Calculated properties

We ran r²SCAN on CaEuZn₂Ge₂ (P3̄m1) and found that its volume is 22.2 Å³ per atom. When Lu₂Be₂SiO₇ (P4̄2₁m) is calculated with r²SCAN+rVV10, the volume is 10.1 Å³ per atom. We ran GGA-PBE on ScAu₂ (I4/mmm) and found that its volume is 18.7 Å³ per atom. When CrCl₂ (Pnnm) is calculated with PET-OMATPES (a learned potential that was trained on r²SCAN), at its own relaxed structure and not DFT's, the volume is 23.2 Å³ per atom. Experimentally, CrCl2 (Pnnm) has a volume of 22.88 Å³/atom (diffraction). When HfZrNiGa₃ (R3m) is calculated with r²SCAN, the volume is 15.9 Å³ per atom. We ran r²SCAN on a random alloy of Fe₂.₂₅V₀.₇₅Se₄ (C2/m) and found that its volume is 19.3 Å³ per atom. We ran MACE-MPA-0 (machine-learned potential) on Cs₂YbBrCl₃ (Cmmm) and found that its volume is 38.0 Å³ per atom. We ran r²SCAN on WP (P6₃/mmc) (initialized in the wurtzite phase) and found that its volume is 17.6 Å³ per atom. As measured, WP (Pnma) has a volume of 14.39 Å³/atom (diffraction). We ran r²SCAN on Ca₃PdPt₈ (R3m) and found that its volume is 18.1 Å³ per atom. We ran HSE12s on BAl₂Sb₂As (P3m1) and found that its volume is 23.8 Å³ per atom. When Hf3Co2Cu3 (P-62m) is calculated with r²SCAN, the volume is 15.3 Å³ per atom. When D03 Mn₃Si is calculated with GGA-PBEsol (remark: doubtful), the volume is 10.8 Å³ per atom. As measured, it has a volume of 11.67 Å³/atom (diffraction). We ran r²SCAN on Ba₃Pd₈In (R3m) and found that its volume is 20.6 Å³ per atom. We ran r²SCAN+rVV10 on C₁₀H₉ClN₂O (P1̄) and found that its volume is 9.6 Å³ per atom. Experiment gives C10H9ClN2O (P-1) a volume of 10.47 Å³/atom (294 K, diffraction). When Pd2AlCu (P4/mmm) (1 + 1 superlattice) is calculated with MS2, the volume is 13.5 Å³ per atom. When Cu₂NiWO₅ (P2₁/m) is calculated with r²SCAN+U, the volume is 13.5 Å³ per atom. We ran GGA-PBEsol on tetradymite-type Sb₂Te₂Se and found that its volume is 29.8 Å³ per atom. In experiments on Sb2Te2Se (R-3m), the volume is 30.32 Å³/atom (302 K, diffraction). We ran CAM-B3LYP+SOC on Pb4Sn2Se5Te (P3m1) (at 2 GPa) and found that its volume is 30.4 Å³ per atom. When Cr₂Pd (P4/nmm) (pressure: 2 GPa) is calculated with CHGNet 0.3.0 (machine-learned potential), the volume is 12.9 Å³ per atom. We ran HSE on Ag₃AuTeSe (R3) and found that its volume is 24.3 Å³ per atom. When Y₂FeAl₃ (R3̄m) is calculated with r²SCAN, the volume is 19.4 Å³ per atom. When KSb (P2₁/c) is calculated with r²SCAN+rVV10, the volume is 37.5 Å³ per atom. In experiments on KSb (P21/c), the volume is 37.39 Å³/atom (diffraction). When MgZn₂WO₆ (R3) is calculated with PET-OMat-S (machine-learned potential), the volume is 11.2 Å³ per atom. When ordered CeSiI₀.₅Br₀.₅ (P3m1) is calculated with r²SCAN+rVV10, the volume is 27.9 Å³ per atom. When Ca₂BN (Pnma) is calculated with r²SCAN, the volume is 19.1 Å³ per atom. We ran r²SCAN+rVV10 on BiNbO₅ (Immm) and found that its volume is 13.9 Å³ per atom. When Ag₂PbOsCl₈ (P2/m) is calculated with r²SCAN+rVV10, the volume is 24.3 Å³ per atom. When Ni₉In₂Sb (P4/mmm) is calculated with r²SCAN, the volume is 12.6 Å³ per atom. When Sr₂Cu₂Al (R3̄m) (ε_biax = +1.2% in the (0001) plane) is calculated with GGA-PBEsol, the volume is 29.3 Å³ per atom. When Ti₂Al₂N (R3̄m) is calculated with r²SCAN, the volume is 13.9 Å³ per atom. When Ba5As2OTe (P4/mmm) is calculated with r²SCAN, the volume is 36.3 Å³ per atom. When PdPt₂Si₄ (R3̄m) is calculated with GGA-PBEsol, the volume is 15.8 Å³ per atom.